Formula & Symmetry & System & measured & Theory & Remark & Result \\
\hline
zinc-blende AlP & F-43m & - & thermal conductivity = 92 W/(m K) (cubic) & PET-OMAD-S (machine-learned potential) & - & Tr(κ$_L$)/3 at 300 K 87.05 W/(m·K); direction-averaged lattice contribution to the thermal conductivity at 300 K with every element isotopically pure 87.05 W/(m·K) \\
Ge$_5$Si & P3m1 & +0.75% (11$\bar{2}$0) biaxial strain & - & PET-OMAD-S (machine-learned potential) & - & Tr(κ$_L$)/3 at 300 K 30.89 W/(m·K); lattice contribution to the thermal conductivity normal to the c axis at 300 K 33.31 W/(m·K); lattice thermal conductivity κ$_L$ along c at 300 K 26.05 W/(m·K); direction-averaged lattice contribution to the thermal conductivity at 300 K with every element isotopically pure 34.34 W/(m·K) \\
Mg2SiO4 & Fd-3m & at 5 GPa & Mg2SiO4 (forsterite, Pnma) at ambient pressure: thermal conductivity = 3.3 W/(m K) (ceramic) & PET-MAD-S 1.6 (machine-learned potential) & - & Tr(κ$_L$)/3 at 300 K 41.00 W/(m·K); direction-averaged lattice contribution to the thermal conductivity at 300 K with every element isotopically pure 42.46 W/(m·K) \\
zinc-blende aluminium arsenide & F$\bar{4}$3m & at a pressure of 2 GPa & AlAs (sphalerite, F-43m) at ambient pressure: thermal conductivity = 84 W/(m K) (300 K) & PET-OMat-S (machine-learned potential) & - & Tr(κ$_L$)/3 at 300 K 75.15 W/(m·K); direction-averaged lattice contribution to the thermal conductivity at 300 K with every element isotopically pure 75.15 W/(m·K) \\
Si$_2$N$_2$O (disilicon dinitride oxide) & Cmc2$_1$ & +3% strain applied along the [010] axis & - & PET-OMat-S (machine-learned potential) & - & Tr(κ$_L$)/3 at 300 K 68.36 W/(m·K); direction-averaged lattice contribution to the thermal conductivity at 300 K with every element isotopically pure 69.41 W/(m·K) \\
zinc-blende indium monophosphide & F$\bar{4}$3m & - & thermal conductivity = 68 W/(m K) (300 K, handbook value) & PET-OMAD-S (machine-learned potential) & - & Tr(κ$_L$)/3 at 300 K 59.23 W/(m·K); direction-averaged lattice contribution to the thermal conductivity at 300 K with every element isotopically pure 59.86 W/(m·K) \\
C & Fd-3m & - & thermal conductivity = 2000 W/(m K) (diamond, 293 K) & PET-OMAD-S (machine-learned potential) & - & Tr(κ$_L$)/3 at 300 K 2044 W/(m·K); direction-averaged lattice contribution to the thermal conductivity at 300 K with every element isotopically pure 2755 W/(m·K) \\
α-quartz SiO2 & P3121 & +1% biaxial strain in the (0001) plane & unstrained SiO2 (quartz, P3121): thermal conductivity = 7.8 W/(m K) (laboratory mineral value); unstrained SiO2 (α-quartz, P3121): thermal conductivity = 6.5 W/(m K) (single crystal, in the basal plane), thermal conductivity = 8.8 W/(m K) (single crystal, along c, 350 K) & PET-OMat-S+D3(BJ) (machine-learned potential) & - & Tr(κ$_L$)/3 at 300 K 7.158 W/(m·K); lattice contribution to the thermal conductivity normal to the c axis at 300 K 5.410 W/(m·K); lattice thermal conductivity κ$_L$ along c at 300 K 10.65 W/(m·K); direction-averaged lattice contribution to the thermal conductivity at 300 K with every element isotopically pure 7.176 W/(m·K) \\
zinc-blende gallium monoarsenide & - & at a pressure of 1.5 GPa & GaAs (F-43m) at ambient pressure: thermal conductivity = 46 W/(m K) (typical value) & GGA-PBEsol & - & Tr(κ$_L$)/3 at 300 K 40.46 W/(m·K); direction-averaged lattice contribution to the thermal conductivity at 300 K with every element isotopically pure 41.37 W/(m·K) \\
B$_2$AsSb & R3m & +4.5% (11$\bar{2}$0) biaxial strain & - & PET-MAD-S 1.6 (machine-learned potential) & - & Tr(κ$_L$)/3 at 300 K 163.9 W/(m·K); lattice contribution to the thermal conductivity normal to the c axis at 300 K 197.5 W/(m·K); lattice thermal conductivity κ$_L$ along c at 300 K 96.54 W/(m·K); direction-averaged lattice contribution to the thermal conductivity at 300 K with every element isotopically pure 201.2 W/(m·K) \\
ordered AlAs$_{0.5}$P$_{0.5}$ & P$\bar{4}$m2 & m/n superlattice, m = 4, n = 4 & - & GGA-PBEsol & - & Tr(κ$_L$)/3 at 300 K 35.18 W/(m·K); lattice contribution to the thermal conductivity normal to the c axis at 300 K 41.09 W/(m·K); lattice thermal conductivity κ$_L$ along c at 300 K 23.37 W/(m·K); direction-averaged lattice contribution to the thermal conductivity at 300 K with every element isotopically pure 35.18 W/(m·K) \\
K$_2$PdC$_2$ & P$\bar{3}$m1 & - & - & GGA-PBEsol & doubtful & Tr(κ$_L$)/3 at 300 K 6.025 W/(m·K); lattice thermal conductivity κ$_L$ along c at 300 K 14.40 W/(m·K); direction-averaged lattice contribution to the thermal conductivity at 300 K with every element isotopically pure 6.175 W/(m·K) \\